Simulation summary

B3LYP gives A15 IrCr3 a magnetic moment per atom of 0.03 μB per atom.

r2SCAN gives Co3CaSi2 (Imma, No. 74) a magnetic moment per atom of 0.00 μB per atom.

r²SCAN+rVV10 predicts that PdSc2 (Fd-3m, No. 227) has a magnetic moment per atom of 0.00 μB per atom.

r²SCAN+U+rVV10 gives VClF (C2/m, No. 12) a magnetic moment per atom of 0.00 μB per atom.

r2SCAN gives Ga3Cr4Zr2C3 (C2/c, No. 15) a magnetic moment per atom of 0.00 μB per atom.

r2SCAN gives MoY2N4 (Imma, No. 74) a magnetic moment per atom of 0.00 μB per atom.

r²SCANh gives NiScSb (F-43m, No. 216) (using the LuNiSb cell parameters) a magnetic moment per atom of 0.00 μB per atom.

r2SCAN gives CsZn4As3 (P4/mmm) a magnetic moment per atom of 0.00 μB per atom.

r²SCAN+U predicts that SrCo2FeP3O12 (Imma, No. 74) has a magnetic moment per atom of 0.00 μB per atom.

r²SCAN+U+rVV10 predicts that Fe2NiBr8 (C2/m, No. 12) has a magnetic moment per atom of 0.00 μB per atom.

r2SCAN predicts that Ga3RuHf2 (P6_3/mmc, No. 194) has a magnetic moment per atom of 0.10 μB per atom.

PBEsol predicts that C15 Co2Zr (Fd-3m, No. 227) has a magnetic moment per atom of 0.00 μB per atom.

vdW-DF3-opt2 predicts that GaBa2 (I4/mmm, No. 139) has a magnetic moment per atom of 0.00 μB per atom.

HSE03 predicts that CoMn2Ge (P4/mmm, No. 123) (remark: doubtful: it relaxed to a cell whose proportions differ from the given one's by over 8%) has a magnetic moment per atom of 2.55 μB per atom. Measurements on CoMn2Ge (F-43m) find a saturation moment per atom of 0.7475 μB (polycrystal, 5 K, SQUID).

r2SCAN predicts that Gd6SeO12 (R-3, No. 148) has a magnetic moment per atom of 0.00 μB per atom.

optB86b-vdW gives RuAg3S8 (P2_1/c, No. 14) a magnetic moment per atom of 0.00 μB per atom.

HSE06+D3 predicts that As4S5 (P21/m) has a magnetic moment per atom of 0.00 μB per atom.

r2SCAN predicts that TaMnFeAl (F-43m) has a magnetic moment per atom of 1.23 μB per atom.

HSE06 gives V3Al2GaO12 (I-4, No. 82) a magnetic moment per atom of 0.00 μB per atom.

SOGGA predicts that GdSc3In2N6 (P3m1) has a magnetic moment per atom of 0.58 μB per atom.

r²SCAN+rVV10 gives NpNBr (R-3m, No. 166) a magnetic moment per atom of 0.00 μB per atom.

r2SCAN predicts that EuPdPb2 (Cmcm) has a magnetic moment per atom of 0.00 μB per atom.

HSE06+D3 predicts that Cu3Li5Cs8Te8 (P-4m2, No. 115) has a magnetic moment per atom of 0.00 μB per atom.

r2SCAN predicts that PdCo4 (P-3m1, No. 164) has a magnetic moment per atom of 1.53 μB per atom.

r2SCAN predicts that WZr6Y17O36 (P1, No. 1) (remark: the magnetic order is undecided) has a magnetic moment per atom of 0.02 μB per atom.

r²SCAN+rVV10 predicts that ordered Ge0.125Si0.875C (F-43m, No. 216) has a magnetic moment per atom of 0.00 μB per atom.

r²SCAN+rVV10 predicts that C12H18Au2CuN6 (P2_1, No. 4) has a magnetic moment per atom of 0.00 μB per atom.

r²SCAN+U gives Sr3NiRh2O9 (P-3m1) a magnetic moment per atom of 0.40 μB per atom.

r2SCAN predicts that TiMo2C2 (C2/c) has a magnetic moment per atom of 0.00 μB per atom.

r²SCAN+rVV10 gives Np2UCs2Se6 (C2/m, No. 12) a magnetic moment per atom of 0.00 μB per atom.

r2SCAN predicts that NbInSn (Fddd) has a magnetic moment per atom of 0.00 μB per atom.

rev-vdW-DF2 predicts that 1T-titanium ditelluride (P-3m1, No. 164) has a magnetic moment per atom of 0.00 μB per atom.